DFT (PBEsol) predicts that C4 Ti1 V3 (space group No. 25) has a volume of 11.5 Å³/atom.
BEEF-vdW predicts that In6 Pd1 (space group No. 123) has a volume of 26.7 Å³/atom.
HSE06 hybrid DFT gives Se2 Sn1 Sr1 (space group No. 8) a volume of 29.9 Å³/atom.
r2SCAN meta-GGA predicts that In17 Mo2 O36 Ru1 W1 (space group No. 1) has a volume of 12.3 Å³/atom.
r2SCAN meta-GGA predicts that Cs2 F6 Lu1 Tl1 (space group No. 225) has a volume of 21.9 Å³/atom.
r²SCAN+SOC gives Ge1 Ru2 Si1 Y1 (space group No. 107) a volume of 17.1 Å³/atom.
DFT (PBEsol) gives Ag1 Ir1 Ni6 (space group No. 123) a volume of 11.6 Å³/atom.
PET-MAD-S 1.6 (machine-learned potential) gives Cd1 S1 (space group No. 160) a volume of 25.4 Å³/atom. In experiments on Cd1 S1 (F-43m), the volume is 24.81 Å³/atom (diffraction).
r2SCAN meta-GGA gives K1 O15 P5 Pb2 (space group No. 7) a volume of 14.0 Å³/atom. Experiment gives K1 O15 P5 Pb2 (Pc) a volume of 14.07 Å³/atom (296 K, diffraction).
r2SCAN meta-GGA predicts that Bi1 Pb2 Tl4 (space group No. 71) has a volume of 31.0 Å³/atom.
r2SCAN meta-GGA gives Fe9 Si1 (space group No. 166) a volume of 11.5 Å³/atom.
r2SCAN meta-GGA gives Ag2 Ge1 Mn1 Te4 (space group No. 82) a volume of 31.3 Å³/atom.
HSE06 hybrid DFT gives LaYGaGe (space group Amm2) a volume of 25.5 Å³/atom.
DFT (PBEsol) gives ScAlNb2O8 (space group P2) a volume of 10.8 Å³/atom.
r2SCAN meta-GGA gives Nb3 Os1 (space group No. 123) a volume of 16.8 Å³/atom. Experiment gives Nb3 Os1 (Pm-3n) a volume of 16.79 Å³/atom (diffraction).
r²SCAN+rVV10 gives S4 Ta2 Tl1 (space group No. 187) a volume of 22.1 Å³/atom.